Computed values

Formula, Symmetry, System, experiment, Functional, Remark, Result
Rb3Ag3Nb2S8, C2, -, -, r2SCAN+rVV10, -, magnetization M 0.00 μB/atom
Ba(BF4)2, C2/m, -, -, r2SCAN+rVV10, without LO-TO splitting, top zone-centre optical mode 1113 cm^-1
Si7P6S2, P2/m, -, -, DFT (r2SCAN), -, magnetization M 0.00 μB/atom
K3Lu(AsO4)2, P-3m1, -, -, DFT (r2SCAN), -, electronic contribution to the dielectric constant 2.84; lowest optical phonon frequency at Γ 34 cm^-1; frequency of the highest optical mode at the Γ point (LO–TO splitting included) 968 cm^-1
wurtzite GaP, -, -, "GaP (F-43m): thermal conductivity 110 W/(m K) (300 K), thermal conductivity 1.11 W/(cm K) (275 K); GaP (cubic, F-43m): thermal conductivity 75.2 W/(m K) (298 K)", DFT (PBEsol), -, minimum optical phonon frequency ω_min at the Γ point (imaginary modes negative) 73.22 cm^-1; mean κ_lat (T = 300 K) 105.5 W m⁻¹ K⁻¹; lattice thermal conductivity perpendicular to the c axis at 300 K 108.4 W m⁻¹ K⁻¹; phonon thermal conductivity along the c-axis at 300 K 99.56 W m⁻¹ K⁻¹; average κL at 300 K (isotopically pure) 116.8 W m⁻¹ K⁻¹
LuPtSi, P-6m2, -, -, DFT (PBEsol), -, crystal density 12.41 g cm⁻³; density of states at the Fermi level 0.44 per eV per atom
Mo6PtAl, Pm-3, +1% strain applied along the [001] axis, -, EAM (force field), -, average volume per atom 16.3 Å3/atom
Na2PtS2, Cmc21, -, -, hybrid DFT (HSE06), -, computed energy gap 2.26 eV
HfZr2NbN4, I-4m2, -, -, SevenNet-l3i5 (machine-learned potential), -, shear modulus (VRH average) 108.5 GPa; Hill Young's modulus EH 286.4 GPa; elastic stiffness c11 486.5 GPa; elastic stiffness c12 161.7 GPa; elastic stiffness c13 149.4 GPa; elastic stiffness c33 488.9 GPa
Ti4CN2, I4/mmm, -, -, optB88-vdW, doubtful: it includes the strain energy of another functional's geometry, heat of formation -1.46 eV/atom
T′-La2PdO4, -, -, "density 7.177 g/cm³ (powder, X-ray)", hybrid DFT (HSE06), -, computed direct band gap 1.45 eV; crystal density 7.22 g cm⁻³; decomposition energy (negative if stable) 41 meV atom⁻¹
Li2CaGeO4, Pmn2_1, -, -, DFT (r2SCAN), without LO-TO splitting, top zone-centre optical mode 800 cm^-1